Computed values

| Formula | Space group | Case | Theory | Remark | Result | experimental value |
|---|---|---|---|---|---|---|
| stannite SnHgCu$_{2}$S$_{4}$ | - | magnesium substitutional on mercury (Mg$_{\mathrm{Hg}}$), 1 in 4 | HSE06 hybrid DFT | - | calculated largest gap near E$_{F}$ 0.980 eV; calculated electronic gap between occupied and empty levels 0.980 eV | undoped SnHgCu2S4 (I-42m): band gap 0.83 eV (powder, UV/Vis/NIR diffuse reflectance) |
| Cd$_{4}$TeSe$_{3}$ | R3m, no. 160 | tellurium-on-cadmium antisite (Te$_{\mathrm{Cd}}$), site 3a at 0 0 0.49 | r2SCAN+rVV10 with HSE06 band edges | further charges may be stable | (+1/0) thermodynamic transition level above the valence band edge 0.11 eV; (+1/0) thermodynamic transition level below the conduction band edge 0.80 eV | - |
| FrBr$_{4}$ | P2$_{1}$/c, no. 14 | - | r2SCAN+rVV10 | - | ΔE$_{hull}$ 0.0 meV/atom; volumetric mass density 4.82 g/cm^3; E$_{form}$ (SOC) -0.863 eV per atom | - |
| CuPF$_{6}$ | Fm-3m, no. 225 | - | r2SCAN meta-GGA | - | bulk modulus 43 GPa | - |
| RhYBa$_{3}$O$_{6}$ | R-3c, no. 167 | - | r2SCAN meta-GGA | - | ε(0) 14.9 | - |
| CdBi$_{2}$GeO$_{6}$ | Pbcn, no. 60 | - | r2SCAN meta-GGA | - | effective mass of holes in the c direction 1.3 m₀; effective hole mass parallel to b 6.4 m₀; hole mass along the a-axis 6.5 m₀ | - |
| Mo$_{5}$Ta$_{2}$ | I4/mmm, no. 139 | - | DFT (PBEsol) | - | wavenumber of the lowest-lying optical phonon at the Brillouin zone centre (negative if imaginary) 75.91 cm⁻¹ | - |
| Ti$_{5}$TlSe$_{8}$ | C2/m, no. 12 | - | r2SCAN meta-GGA | - | volumetric mass density 5.86 g/cm^3 | - |
| Bi$_{3}$B$_{7}$O$_{12}$ | P-1, no. 2 | - | r2SCAN meta-GGA | - | electron DOS effective mass 0.78 m₀; 300 K effective density of conduction-band states N$_{C}$ 1.7e+19 per cm³; energy separation between the two lowest conduction bands 0.87 eV; hole effective mass 1.1 m₀; hole density-of-states effective mass 2.7 m₀; effective valence band density of states (300 K) 1.1e+20 per cm³ | - |
| AgGaSe$_{2}$ (101) (I-42d)/AgAlSe$_{2}$ (101) (I-42d) | - | - | r2SCAN+rVV10 | - | interfacial work of separation 1.08 J/m²; smallest atom-to-atom distance between the two slabs 2.39 Å; dipole at the interface -0.31 eV | - |
| Hf4Au2AlIn | P4/nmm | 2 + 2 superlattice | DFT (PBEsol) | - | formation energy per atom -0.40 eV per atom | - |
| Ni$_{2}$ZrHf | Amm2, no. 38 | - | r2SCAN meta-GGA | - | shear modulus 40.3 GPa; Young's modulus (Y) 111 GPa; Poisson's ratio σ 0.38; volumetric mass density 9.89 g/cm^3; inverse volume compressibility 154 GPa; A^U 6.1 | - |
| MgTeO4 | P2/c | Mg vacancy | r2SCAN with HSE06 band edges | further charges may be stable | (-1/-2) thermodynamic transition level above the valence band edge 2.02 eV; (-1/-2) thermodynamic transition level below the conduction band edge 1.60 eV | - |
| TaInF$_{6}$ | Fm-3m, no. 225 | - | r2SCAN meta-GGA | - | effective mass of electrons 11.00 m₀ | - |
| Pt$_{4}$Gd$_{3}$ | R-3, no. 148 | - | r2SCAN meta-GGA | - | formation energy per atom -1.23 eV per atom | - |
| V$_{2}$S$_{3}$ | R-3c, no. 167 | (11-20) face, 8.4 Å film | r2SCAN meta-GGA | doubtful: the cells may be in different spin or electronic states, so their differences needn't come from the stated change | N(E) within ~0.2 eV of E$_{F}$ 0.351 states/eV per atom | - |
| Fe$_{2}$Tm$_{2}$Si$_{2}$C | C2/m, no. 12 | - | r2SCAN meta-GGA | With all its spins parallel, the crystal lies 23 meV per spin above this order in r2SCAN, which is far less than in the model. So its spins don't follow the model, and none of these values can be relied on | Curie-Weiss temperature Θ$_{CW}$ (4f moments not included) -642 K | - |
| PtMg$_{2}$Si$_{2}$ | C2/m, no. 12 | - | r2SCAN meta-GGA | - | volume-normalized absorption cross section of a small nanosphere in water (400–700 nm) 13 μm²/μm³; volume-normalized absorption cross section of a small nanosphere in water (700–1350 nm) 6.9 μm²/μm³ | - |
| WScN$_{3}$ | P2$_{1}$/m, no. 11 | - | r2SCAN meta-GGA | - | √⟨u²⟩ per Cartesian component for Sc at 0 K 0.041 Å; √⟨u²⟩ per Cartesian component for W at 0 K 0.027 Å; √⟨u²⟩ per Cartesian component for N at 0 K 0.054 Å | - |
| SnZnLa | P6$_{3}$/mmc, no. 194 | - | r2SCAN meta-GGA | - | thermal pressure slope ∂P$_{th}$/∂T along a at 300 K 2.3 MPa/K; temperature derivative of thermal pressure in the b direction at 300 K 2.3 MPa/K; thermal pressure slope ∂P$_{th}$/∂T along c at 300 K 2.2 MPa/K | - |
| antifluorite Li2Se | Fm-3m | - | r2SCAN meta-GGA | - | volume per atom 18.1 Å³ per atom | volume 18.05 Å³/atom (diffraction) |
| Cu (100) (Fm-3m)/AgAuF$_{4}$ (100) (I4/mcm) | - | - | r2SCAN+rVV10 | this method failed a lab check: work of separation | interfacial work of separation 2.25 J/m² | - |
| TcV$_{5}$Si$_{2}$ | P-4m2, no. 115 | - | r2SCAN meta-GGA | - | average QTAIM atomic volume of V 10.6 Å3; average QTAIM atomic volume of Tc 17.2 Å3; average QTAIM atomic volume of Si 16.1 Å3 | - |
| Ga$_{31}$CuSb$_{8}$As$_{24}$ | R3m, no. 160 | - | HSE06 hybrid DFT | - | calculated energy band gap 0.00 eV | - |